{"formula": "rock-salt YSe", "sg": "Fm-3m", "case": "+2% biaxial strain in the (001) plane", "xc": "r2SCAN", "ρ0λ within the basal plane [10⁻¹⁶ Ω m²]": 11.20, "bulk resistivity × MFP, c direction [10⁻¹⁶ Ω m²]": 10.50, "energy relative to the unstrained structure [meV per atom]": 12.73, "average in-plane stress (σxx + σyy)/2 (tensile > 0) [GPa]": 3.974}
{"formula": "perovskite ErScO₃", "xc": "r2SCAN", "remark": "4f moments left out", "net spin moment [μB/atom]": 0.00}
{"formula": "ThGeSb", "sg": "P4/nmm", "xc": "r2SCAN", "vF (rms) [10⁵ m/s]": 6.72, "plasma frequency anisotropy ωp,max/ωp,min": 2.50}
{"formula": "B3P4N3Se2", "sg": "P3", "xc": "r2SCAN", "calculated band gap Eg [eV]": 2.48}
{"formula": "ThCr2Si2-type YIr₂Si₂", "xc": "anisotropic Eliashberg theory in PBEsol", "superconducting transition temperature from anisotropic Eliashberg theory [K]": 0.0, "measured": "YIr2Si2 (P4/nmm): superconducting temperature = 2.52 K (by heat capacity, on a polycrystal)"}
{"formula": "K₃Al₂As₃", "sg": "P2₁/m", "xc": "Boltzmann equation in r2SCAN+rVV10", "average κL at 300 K (BTE, r2SCAN) [W/m·K]": 1.25, "minimum principal component of κph(300 K) from the BTE at the r²SCAN level [W/m·K]": 0.88, "lattice thermal conductivity anisotropy ratio κ_max/κ_min at 300 K (BTE, r2SCAN)": 1.94}
{"formula": "Mg(OH)₂·H₂O", "sg": "Cc", "xc": "r2SCAN", "formation energy per atom [eV per atom]": -1.53}
{"formula": "Fe₂RuP", "sg": "I4̄", "xc": "r2SCAN", "theoretical density [g/cm3]": 8.23, "decomposition energy ΔEd (compound minus competing phases) [meV per atom]": 33, "cohesion energy [eV per atom]": 5.04, "density of states at the Fermi level [per eV per atom]": 0.63}
{"formula": "ScBr₃", "sg": "Pm3̄m", "xc": "PBEsol", "calculated band gap Eg [eV]": 1.87, "measured": "ScBr3 (R-3): optical gap = 3.5 eV (p to d band edge, approximate, optical absorption)"}
{"formula": "SrS", "sg": "Fm-3m", "case": "on the lattice of BaS", "xc": "rev-vdW-DF2", "calculated minimum direct band gap [eV]": 2.737, "measured": "unstrained SrS (NaCl type, Fm-3m): smallest direct gap = 4.83 eV (single crystal, 2 K, direct gap at X point)"}
{"formula": "KNa₂Nb₂O₂(PO₄)₃", "sg": "C2/c", "xc": "r2SCAN", "formation energy per atom [eV per atom]": -2.60}
{"formula": "SrGeSeS", "sg": "P2₁", "xc": "HSE06", "calculated band gap Eg [eV]": 2.23}
{"formula": "MgRu₂Sn", "sg": "Fm3̄m", "xc": "r2SCAN", "V/N [Å3/atom]": 15.6}
{"formula": "NbOI₃", "sg": "C2", "xc": "HSE06", "calculated minimum direct band gap [eV]": 1.46}
{"formula": "Hg3GeO2F6", "sg": "P-3m1", "xc": "HSE06", "calculated band gap Eg [eV]": 3.57}
{"formula": "InGaSTe", "sg": "Pmn21", "xc": "PBE0@PBE", "calculated minimum direct band gap [eV]": 2.187}